First-principles data

lithium borocarbide (LiBC) (P63/mmc); PET-MAD-S 1.6 (machine-learned potential); lowest optical phonon frequency at Γ (imaginary shown as negative): 171.4 cm⁻¹; orientation-averaged phonon thermal conductivity at room temperature: 76.89 W/(m K); phonon thermal conductivity perpendicular to the c-axis at room temperature: 106.3 W/(m K); c-axis lattice thermal conductivity at room temperature: 18.00 W/(m K); mean phonon thermal conductivity κph at room temperature, excluding phonon-isotope scattering: 86.78 W/(m K)
orthorhombic CsPbCl3 (Pnma); r²SCAN+rVV10; fraction of the positive contribution to thermal expansion canceled by modes with negative Grüneisen parameters at room temperature (r2SCAN): 6 %
ScMnC2 (P63/mmc); r2SCAN; crystallographic density Dx: 4.84 g/cm³; energy above the lowest-energy combination of other phases: 3 meV atom⁻¹; cohesive energy: 6.00 eV/atom; DOS at the Fermi level: 0.28 per eV per atom
Nowotny–Juza lithium zinc phosphide, at p = 12 GPa; PBEsol; lowest optical phonon frequency at Γ (imaginary shown as negative): 290.6 cm⁻¹; orientation-averaged phonon thermal conductivity at room temperature: 30.28 W/(m K); mean phonon thermal conductivity κph at room temperature, excluding phonon-isotope scattering: 31.81 W/(m K)
metallic lithium (Li) (Fm-3m), (110) in-plane biaxial strain of +3.6%; optB86b-vdW; near-Fermi-level density of states (DOS, window half-width ≈ 0.2 eV): 0.491 states/eV per atom; average vF: 8.134 10⁵ m/s; unscreened plasma energy averaged over polarisation directions: 6.489 eV; product of resistivity and electron mean free path, averaged over directions: 9.997 10⁻¹⁶ Ω m²; mean biaxial stress (tension positive): 0.855 GPa; vs experiment: unstrained Li (Im-3m): plasma energy = 6.4 eV (by fitting optical data)
cubic zinc(II) sulfide, under uniaxial strain of +0.5% in the [111] direction; PBEsol; lowest optical phonon frequency at Γ (imaginary shown as negative): 278.4 cm⁻¹; orientation-averaged phonon thermal conductivity at room temperature: 40.49 W/(m K); phonon thermal conductivity perpendicular to the c-axis at room temperature: 40.56 W/(m K); c-axis lattice thermal conductivity at room temperature: 40.34 W/(m K); mean phonon thermal conductivity κph at room temperature, excluding phonon-isotope scattering: 46.53 W/(m K); vs experiment: ZnS (cubic, F-43m): thermal conductivity = 27 W/(m K) (single crystal, undoped); unstrained ZnS (F-43m): thermal conductivity = 27 W/(m K) (m-ZnS grade); unstrained ZnS (zincblende, F-43m): thermal conductivity = 0.26 W/(cm K) (300 K)
NbMo (Pm-3m), superlattice, 1/1 stacking; r2SCAN; resistivity ρ at 300 K: 4.5 micro-ohm cm
RuPo2 (C2/m); r²SCAN+rVV10; formation energy from the elements: 0.03 eV/atom
TlNbOCl4 (C2); r²SCAN+rVV10; lowest optic-mode frequency ω_opt,min: 30 cm⁻¹; highest Γ-point phonon frequency including LO–TO splitting: 824 cm⁻¹
Mn2CoCuSb2 (P-4m2); r2SCAN; crystallographic density Dx: 7.55 g/cm³; energy above the lowest-energy combination of other phases: 8 meV atom⁻¹; cohesive energy: 3.53 eV/atom; DOS at the Fermi level: 0.32 per eV per atom
Hf2Pd (I4/mmm), +0.5% biaxial strain in the (001) plane; PBEsol; ε⊥ (normal to the (001) plane): -0.659 %
NaLu2Ir (Fm-3m); PBE; formation energy from the elements: -0.33 eV/atom
Sn2SeS (Pmc21); r2SCAN; electron effective mass m*: 0.28 mₑ
zinc-blende gallium(III) arsenide (F-43m), at p = 2 GPa; PBE0@PBE; computed electronic band gap: 2.18 eV; vs experiment: GaAs (F-43m) at ambient pressure: band gap = 1.43 eV (bulk)
KScI3 (P63/mmc); r²SCAN+rVV10; Drude plasma energy (maximum over directions): 2.90 eV; ratio of the largest to the intermediate principal plasma frequency: 3.6
RaB6 (Pm-3m), non-spin-polarized; PBE; crystallographic density Dx: 5.99 g/cm³; cohesive energy: 5.88 eV/atom